Computed values

Within SevenNet-l3i5 (machine-learned potential), AgNi in P4/mmm, tetragonal is found to have a formation energy per atom of 0.27 eV/atom.
Within vdW-DF-cx, Sr₂FePbO₆ in I4/m, tetragonal (remark: not the ground state; doubtful: it includes the strain energy of another functional's geometry) is found to have a formation energy per atom of -2.07 eV/atom.
Within r2SCAN, ordered YMg₀.₈Zn₀.₂ in P4/mmm, tetragonal is found to have a formation energy per atom of -0.16 eV/atom.
Within RPBE, Heusler Co₂FeGa is found to have a formation energy per atom of -0.22 eV/atom. Measurements on it find a formation enthalpy of -103.2 kJ/mol (powder, 298 K, high-temperature direct synthesis calorimetry).
Co₃(N₂H₄)₂(N₃)₆ in P2₁/c, monoclinic was studied in r2SCAN, where its formation energy per atom equals 0.25 eV/atom.
C₁₃H₁₁CuNO₄ in Cc, monoclinic was studied in r2SCAN+rVV10, where its formation energy per atom equals -0.29 eV/atom.
Ca₃Au₂Zn₂P₄ in P3̄m1, trigonal was studied in r2SCAN, where its formation energy per atom equals -0.92 eV/atom.
Within PBEsol, MgPdF₄ in Cmmm, orthorhombic is found to have a formation energy per atom of -2.16 eV/atom.
Within r2SCAN, TlCuSe in P6₃/mmc, hexagonal is found to have a formation energy per atom of -0.32 eV/atom. Measurements on TlCuSe (P4/nmm) find a formation enthalpy of -81.37 kJ/mol (298 K, EMF).
RePt₆Zn in P4/mmm, tetragonal was studied in SCAN (remark: doubtful: it includes the strain energy of another functional's geometry), where its formation energy per atom equals -0.22 eV/atom.
Within r2SCAN, Sr₄NbSb₃O₁₄ in Cm, monoclinic is found to have a formation energy per atom of -2.53 eV/atom.
ordered Al₀.₇₅In₀.₂₅SF in P3m1, trigonal was studied in r2SCAN+D3(BJ), where its formation energy per atom equals -2.06 eV/atom.
CdZnHfSe4 in I-4 was studied in HSE06, where its formation energy per atom equals -0.94 eV/atom.
Within r2SCAN, CaGaAlSe₄ in I4̄, tetragonal is found to have a formation energy per atom of -1.25 eV/atom.
niobium triselenide in P2₁/m, monoclinic was studied in r2SCAN, where its formation energy per atom equals -0.79 eV/atom.
ordered Cd₀.₅Zn₀.₅S₀.₂₅Te₀.₇₅ in Pm, monoclinic was studied in WC (remark: doubtful: it includes the strain energy of another functional's geometry), where its formation energy per atom equals -0.39 eV/atom.